Compound  Symmetry  Theory  Remark  Result  experiment
UMnSi<sub>3</sub>  I4mm  DFT-r2SCAN  the magnetic order is undecided  largest local moment 2.11 μ_B; magnetisation μ<sub>0M</sub> 0.18 T; absolute value of the spin polarization at E<sub>F</sub> 54 %  -
LaCo<sub>2</sub>AsN  Cmcm  DFT-r2SCAN  -  largest local moment 1.43 μ_B; magnetisation μ<sub>0M</sub> 0.00 T; absolute value of the spin polarization at E<sub>F</sub> 0.0 %; energy of the lowest non-ferromagnetic order relative to the ferromagnetic state -20 meV per magnetic atom  -
A15 V<sub>3</sub>Au  Pm-3n  DFT-PBEsol  the magnetic order is undecided  largest local moment 0.15 μ_B; magnetisation μ<sub>0M</sub> 0.13 T; absolute value of the spin polarization at E<sub>F</sub> 3 %; energy of the lowest non-ferromagnetic order relative to the ferromagnetic state 1 meV per magnetic atom  -
CrMn  Pm-3m  DFT-r2SCAN  -  largest local moment 3.72 μ_B; magnetisation μ<sub>0M</sub> 0.30 T; absolute value of the spin polarization at E<sub>F</sub> 2 %  -
Tl2MnGeSe4  I-42m  r2SCAN+rVV10  -  largest local moment 4.30 μ_B; magnetisation μ<sub>0M</sub> 0.00 T; energy of the lowest non-ferromagnetic order relative to the ferromagnetic state -18 meV per magnetic atom  -
MgCr3O4  P-43n  DFT-HSE06  -  largest local moment 2.90 μ_B; magnetisation μ<sub>0M</sub> 0.00 T; energy of the lowest non-ferromagnetic order relative to the ferromagnetic state -351 meV per magnetic atom  -
Re2MnB3  Cmcm  DFT-PBE  -  largest local moment 1.95 μ_B; magnetisation μ<sub>0M</sub> 0.00 T; absolute value of the spin polarization at E<sub>F</sub> 0.0 %; energy of the lowest non-ferromagnetic order relative to the ferromagnetic state -46 meV per magnetic atom  -
MnFe<sub>2</sub>As  Fm-3m  DFT-r2SCAN  -  largest local moment 3.01 μ_B; magnetisation μ<sub>0M</sub> 0.00 T; absolute value of the spin polarization at E<sub>F</sub> 0.0 %; energy of the lowest non-ferromagnetic order relative to the ferromagnetic state -35 meV per magnetic atom  -
LiRh<sub>2</sub>Zn  Fm-3m  DFT-r2SCAN  the magnetic order is undecided  largest local moment 0.17 μ_B; magnetisation μ<sub>0M</sub> 0.08 T; absolute value of the spin polarization at E<sub>F</sub> 39 %; energy of the lowest non-ferromagnetic order relative to the ferromagnetic state 2 meV per magnetic atom  -
GdOsGa<sub>3</sub>  Pm-3m  DFT-r2SCAN  -  largest local moment 7.06 μ_B; magnetisation μ<sub>0M</sub> 0.30 T; absolute value of the spin polarization at E<sub>F</sub> 9 %; energy of the lowest non-ferromagnetic order relative to the ferromagnetic state -6 meV per magnetic atom  -
Mn<sub>4</sub>AsCl<sub>5</sub>  Imma  r2SCAN+U+rVV10  -  largest local moment 4.27 μ_B; magnetisation μ<sub>0M</sub> 0.00 T; energy of the lowest non-ferromagnetic order relative to the ferromagnetic state -166 meV per magnetic atom  -
Cs2CoO3  C2/m  r2SCAN+U  -  largest local moment 2.84 μ_B; magnetisation μ<sub>0M</sub> 0.00 T; energy of the lowest non-ferromagnetic order relative to the ferromagnetic state -289.4 meV per magnetic atom  -
ZrMn<sub>4</sub>As<sub>2</sub>  P4<sub>2</sub>/mnm  DFT-r2SCAN  -  largest local moment 3.04 μ_B; magnetisation μ<sub>0M</sub> 0.00 T; absolute value of the spin polarization at E<sub>F</sub> 0.0 %; energy of the lowest non-ferromagnetic order relative to the ferromagnetic state -114 meV per magnetic atom  -
InOsO<sub>4</sub>  I4<sub>1</sub>md  DFT-r2SCAN  -  largest local moment 1.16 μ_B; magnetisation μ<sub>0M</sub> 0.00 T  -
manganese carbodiimide  R-3m  DFT-r2SCAN  -  largest local moment 4.19 μ_B; magnetisation μ<sub>0M</sub> 0.00 T; energy of the lowest non-ferromagnetic order relative to the ferromagnetic state -65 meV per magnetic atom  -
KCrBr2F2  C2/c  r2SCAN+U  the magnetic order is undecided  largest local moment 2.47 μ_B; magnetisation μ<sub>0M</sub> 0.24 T; energy of the lowest non-ferromagnetic order relative to the ferromagnetic state 0.0 meV per magnetic atom  -
La2ScMgSb2  P-4m2  r2SCAN+rVV10  -  largest local moment 0.07 μ_B; magnetisation μ<sub>0M</sub> 0.01 T; absolute value of the spin polarization at E<sub>F</sub> 0.0 %; energy of the lowest non-ferromagnetic order relative to the ferromagnetic state 0.0 meV per magnetic atom  -
LuMnSi  Pnma  DFT-r2SCAN  -  largest local moment 3.49 μ_B; magnetisation μ<sub>0M</sub> 0.00 T; absolute value of the spin polarization at E<sub>F</sub> 0.0 %; energy of the lowest non-ferromagnetic order relative to the ferromagnetic state -123 meV per magnetic atom  ordered moment 2.18 μB (for Mn, 2 K, neutron diffraction)
MgMnNiGa  F-43m  DFT-r2SCAN  -  largest local moment 3.69 μ_B; magnetisation μ<sub>0M</sub> 0.84 T; absolute value of the spin polarization at E<sub>F</sub> 33 %; energy of the lowest non-ferromagnetic order relative to the ferromagnetic state 130.1 meV per magnetic atom  -
Mn<sub>18</sub>VO<sub>20</sub>  P-42m  r2SCAN+U  -  largest local moment 4.01 μ_B; magnetisation μ<sub>0M</sub> 0.20 T; energy of the lowest non-ferromagnetic order relative to the ferromagnetic state -147 meV per magnetic atom  -
Li<sub>2</sub>ReO<sub>3</sub>  P4/mmm  DFT-r2SCAN  -  largest local moment 1.20 μ_B; magnetisation μ<sub>0M</sub> 0.00 T; energy of the lowest non-ferromagnetic order relative to the ferromagnetic state -378 meV per magnetic atom  -
calcium superoxide  I4/mcm  DFT-r2SCAN  -  largest local moment 0.27 μ_B; magnetisation μ<sub>0M</sub> 0.00 T; energy of the lowest non-ferromagnetic order relative to the ferromagnetic state -12.5 meV per magnetic atom  -
VReCl<sub>6</sub>  P31m  r2SCAN+U+rVV10  -  largest local moment 2.20 μ_B; magnetisation μ<sub>0M</sub> 0.00 T; energy of the lowest non-ferromagnetic order relative to the ferromagnetic state -134 meV per magnetic atom  -
AlVF<sub>6</sub>  R-3  DFT-r2SCAN  -  largest local moment 1.54 μ_B; magnetisation μ<sub>0M</sub> 0.25 T; energy of the lowest non-ferromagnetic order relative to the ferromagnetic state 0.0 meV per magnetic atom  -